Reported measurements

KScP2O7 (P21/c, 44 atoms per cell, 293 K, diffraction) | lab-measured | cell volume V 622.7 Å³, or 14.15 Å³ per atom
C7H11N3O3 (P-1, 48 atoms per cell, 90 K, diffraction) | lab-measured | cell volume V 426.7 Å³, or 8.89 Å³ per atom
Tb11Ni4In9 (Cmmm, Z = 2, 300 K, neutron powder diffraction) | lab-measured | cell volume V 1131 Å³, or 23.55 Å³ per atom
AgCSN (Pnnm, Z = 4, diffraction) | lab-measured | cell volume V 322.6 Å³, or 20.16 Å³ per atom
Tl2Ba2CaCu2O8 (tetragonal, I4/mmm, 30 atoms per cell) | lab-measured | cell volume V 434.3 Å³, or 14.48 Å³ per atom
InF3 (R-3c, hexagonal axes, Z = 6, diffraction) | lab-measured | cell volume V 364.5 Å³, or 15.19 Å³ per atom
CrAl2S4 (spinel, Fd-3m, 56 atoms per cell) | lab-measured | cell volume V 971.5 Å³, or 17.35 Å³ per atom
GdB4 (P4/mbm, Z = 4, 295 K, synchrotron powder XRD) | lab-measured | cell volume V 206.6 Å³, or 10.33 Å³ per atom
Pu2Co (Fe2P (C22) type, P-62m, Z = 3, Pu-rich limit) | lab-measured | cell volume V 191.9 Å³, or 21.32 Å³ per atom
ZnH8C3N2O6 (Pna21, 80 atoms per cell, 290 K, diffraction) | lab-measured | cell volume V 776.2 Å³, or 9.70 Å³ per atom
Rb2SnCl6 (Fm-3m, 36 atoms per cell, powder X-ray diffraction) | lab-measured | cell volume V 1043 Å³, or 28.96 Å³ per atom
H2C2N (Pna21, 40 atoms per cell, 245 K, diffraction) | lab-measured | cell volume V 419.4 Å³, or 10.48 Å³ per atom
Ca2B2O5 (P212121, Z = 4, diffraction) | lab-measured | cell volume V 434.9 Å³, or 12.08 Å³ per atom
TmInAu2 (Heusler type, Fm-3m, Z = 4, 298 K, cubic cell doubled relative to CsCl cell) | lab-measured | cell volume V 322.3 Å³, or 20.14 Å³ per atom
V2Cu2O7 (C2/c, Z = 4, diffraction) | lab-measured | cell volume V 585.3 Å³, or 13.30 Å³ per atom
La11Ni4Ge6 (C2/m, 42 atoms per cell, diffraction) | lab-measured | cell volume V 1114 Å³, or 26.52 Å³ per atom
NaS2 (I-42d, 48 atoms per cell, diffraction) | lab-measured | cell volume V 1086 Å³, or 22.62 Å³ per atom
SmCuW2O8 (P-1, 24 atoms per cell, diffraction) | lab-measured | cell volume V 307.7 Å³, or 12.82 Å³ per atom
K2ThF6 (β1, P-62m, 9 atoms per cell) | lab-measured | cell volume V 143.2 Å³, or 15.91 Å³ per atom
H13C6NO3 (Pna21, 92 atoms per cell, 293 K, diffraction) | lab-measured | cell volume V 757.8 Å³, or 8.24 Å³ per atom
BeS (sphalerite, F-43m, Z = 4, powder) | lab-measured | cell volume V 114.8 Å³, or 14.35 Å³ per atom
Li9S3N (Pm-3m, Z = 1, powder X-ray diffraction) | lab-measured | cell volume V 168.7 Å³, or 12.98 Å³ per atom
ZnNi10P3 (P-3m1, Z = 3, diffraction) | lab-measured | cell volume V 476.2 Å³, or 11.34 Å³ per atom
C10H3F5N (P-1, Z = 2, 293 K, diffraction) | lab-measured | cell volume V 431.7 Å³, or 11.36 Å³ per atom
Na5Co2S5 (I4mm, 24 atoms per cell, diffraction) | lab-measured | cell volume V 520.9 Å³, or 21.71 Å³ per atom
NpAl3 (AuCu3 type, Pm-3m, Z = 1, X-ray diffraction) | lab-measured | cell volume V 77.31 Å³, or 19.33 Å³ per atom
RbSmP4O12 (C2/c, 72 atoms per cell, diffraction) | lab-measured | cell volume V 988.9 Å³, or 13.73 Å³ per atom
Na2NiO2 (Cmc21, Z = 4, diffraction) | lab-measured | cell volume V 236.8 Å³, or 11.84 Å³ per atom
CdS (zincblende, F-43m, Z = 4, 300 K) | lab-measured | cell volume V 198.2 Å³, or 24.77 Å³ per atom
UHg2 (C32, P6/mmm, 3 atoms per cell) | lab-measured | cell volume V 69.65 Å³, or 23.22 Å³ per atom
Na3B5Pt9 (Cmcm, Z = 4, diffraction) | lab-measured | cell volume V 950.2 Å³, or 13.97 Å³ per atom
YbAlB4 (Pbam, Z = 4, single crystal, 298 K, single-crystal X-ray diffraction) | lab-measured | cell volume V 238.2 Å³, or 9.93 Å³ per atom